First-principles data

| crystal | symmetry | system | lab value | theory | remark | result |
|---|---|---|---|---|---|---|
| HfSnO4 | Cmmm | - | - | r²SCAN | - | F_vib including zero-point energy at 50 K 68 meV/atom; F_vib including zero-point energy at 100 K 67 meV/atom; F_vib including zero-point energy at 200 K 58 meV/atom; F_vib including zero-point energy at 298 K 42 meV/atom; F_vib including zero-point energy at 600 K -42 meV/atom; F_vib including zero-point energy at 1000 K -209 meV/atom |
| ordered KLi2Sb0.5As0.5 | Pmm2 | (001) plane strained biaxially by +0.75% | - | GGA-PBEsol | - | absorption edge at α = 10 μm⁻¹ 2.101 eV; reflectance (589 nm) 32.54 %; optical constant n at 589 nm 3.588; 589 nm extinction coefficient 0.475; optical constant n at 193 nm 0.803; 193 nm extinction coefficient 1.453 |
| FeSi-type cobalt monogermanide | - | - | - | r²SCAN | - | formation energy -0.02 eV per atom |
| Sc4CBiSb | Cmcm | - | - | r²SCAN | - | stiffness coefficient c11 151 GPa; stiffness coefficient c12 39.9 GPa; stiffness coefficient c13 39.8 GPa; stiffness coefficient c22 166 GPa; stiffness coefficient c23 39.9 GPa; stiffness coefficient c33 151 GPa |
| Cu3CdSi4O12 | Im-3 | - | - | r2SCAN+U | - | calculated density 6.02 g/cc; formation energy with respect to competing phases 188 meV/atom |
| La4P3S | Cmmm | - | - | r2SCAN+rVV10 | - | shear modulus of elasticity 48.5 GPa; E 121 GPa; Poisson ratio 0.25; calculated density 5.22 g/cc; B 80.9 GPa; universal anisotropic index 0.87 |
| Sr2F2ClBr | P4mm | - | - | PET-MAD-S 1.6 (machine-learned potential) | - | shear modulus (VRH average) 23.73 GPa; Young's modulus (Voigt–Reuss–Hill average) 60.48 GPa; elastic modulus C11 87.72 GPa; elastic modulus C12 29.03 GPa; elastic modulus C13 34.52 GPa; elastic modulus C33 47.28 GPa |
| B2Ge2O7 on top of 4H-SiC | - | - | - | dielectric-dependent PBE0 | a learned potential made the glass | computed forbidden gap width of the dielectric 8.302 eV |
| Mg0.8125Zn0.1875S/Zn0.375Mg0.625S0.875Se0.125, pseudomorphic on GaAs(001) | - | - | - | HSE06+SOC | - | conduction band offset (Zn0.375Mg0.625S0.875Se0.125 relative to Mg0.8125Zn0.1875S) -0.120 eV; valence band offset (Mg0.8125Zn0.1875S relative to Zn0.375Mg0.625S0.875Se0.125) -0.401 eV; computed energy gap of Mg0.8125Zn0.1875S 4.159 eV; computed energy gap of Zn0.375Mg0.625S0.875Se0.125 3.639 eV |
| Al2GaPAs2 | Imm2 | - | - | GGA-PBEsol | - | volume per atom 22.0 Å³ per atom |
| KSrMoF6 | P-31c | - | - | r2SCAN+U | - | splitting between the top valence band and the next same-spin band 0.00 eV |
| NbN (niobium mononitride) | Fm-3m | - | bulk modulus = 348 GPa | r²SCAN | - | B0 325 GPa |
| Ti2W | I4/mmm | - | - | r²SCAN | - | volume per atom 16.6 Å³ per atom |
| Mn3FeGe2 | Amm2 | - | - | r²SCAN | - | net magnetization 0.00 μB/atom |
| MgCr2Ge4O12 | C2 | - | - | HSE | - | computed smallest valence-to-conduction band separation at the same k-point 4.44 eV |
| cubic Laves phase CaIr2 | - | - | - | r²SCAN | - | L* (CIELAB colour) 87; redness (a*) 0.00; b* value 1; CIE 1976 a,b chroma 1 |
| ordered Ca2SnTe3.5Se0.5 | Pm | - | - | DFT-LDA | - | formation energy -0.98 eV per atom |
| Ti3Nb2Al3 | Immm | - | - | r²SCAN | - | stiffness coefficient c11 156 GPa; stiffness coefficient c12 127 GPa; stiffness coefficient c13 100 GPa; stiffness coefficient c22 169 GPa; stiffness coefficient c23 96.7 GPa; stiffness coefficient c33 191 GPa |
| LuCuZnTe3 | R3m | (10-17) surface | - | r2SCAN+rVV10 | - | surface energy per unit area 0.52 J/m^2 |
| Sr3Al2Sn2 | Immm | - | - | r²SCAN | - | Sr 4d projected DOS at the Fermi level (states/eV per Sr atom) 0.35; Al 3p projected DOS at the Fermi level (states/eV per Al atom) 0.22; Sn 5s projected DOS at the Fermi level (states/eV per Sn atom) 0.002; Sn 5p projected DOS at the Fermi level (states/eV per Sn atom) 0.14 |
| Sr2SnGeSe4 | P2/m | - | - | r2SCAN+rVV10 | - | average QTAIM charge of Sr 1.47 e; average QTAIM charge of Sn 0.96 e; average QTAIM charge of Ge 0.80 e; average QTAIM charge of Se -1.18 e |
| C4H3N2O3PZn | P2_1/c | - | - | r2SCAN+rVV10 | - | formation energy -0.69 eV per atom |
| CCTO (CCTO) | - | - | - | r2SCAN and HSE06 | - | vibrational frequency with the highest IR intensity 104 cm⁻¹; intensity of the strongest IR band 13724 km/mol; total infrared absorption intensity 36786 km/mol; highest polar LO phonon frequency 784 cm⁻¹ |
| alpha-BaZn2As2 | - | - | a = 10.01, b = 4.246, c = 10.91 Å (diffraction, on the paper's own axes) | B3LYP | - | unit-cell parameter a 10.335 Å; lattice parameter b 4.327 Å; length of lattice vector c 11.063 Å |
| Ca4P2Te | Fd-3m | - | - | r2SCAN+rVV10 | - | B0 39 GPa |
| 2H-BaNiO3 | P63/mmc | - | - | HSE | - | computed electronic band gap 3.24 eV |
| ScWN3 | P2_1/m | Sc_i center, μi fixed by the host's decomposition phases | - | r2SCAN with HSE06 band edges | further charges may be stable | E_form at the VBM (q = +3) -3.47 eV; E_form at the VBM (q = +2) -1.80 eV |
| Ba5Pd2Au5 | C2/m | - | - | r²SCAN | - | average Bader volume per Ba atom 27.9 Å^3; average Bader volume per Pd atom 25.9 Å^3; average Bader volume per Au atom 34.3 Å^3 |
| Cu0.46Zr0.46Al0.08 metallic glass | - | - | - | r²SCAN | a learned potential made the glass | mass density (ρ) 7.06 g/cc |
| La12Al7Si | I4/mcm | - | - | r²SCAN | - | volume per atom 30.5 Å³ per atom |
| Ba2TiS4 | Pnma | interstitial H | - | r2SCAN+rVV10 with HSE06 band edges | - | transition level ε(+/-) measured from the VBM 1.96 eV; transition level ε(+/-) measured down from the CBM 1.00 eV |
| Ba2TaWO6 | Fm-3m | - | - | r2SCAN+U | - | energy above the convex hull 33 meV/atom; calculated density 8.77 g/cc |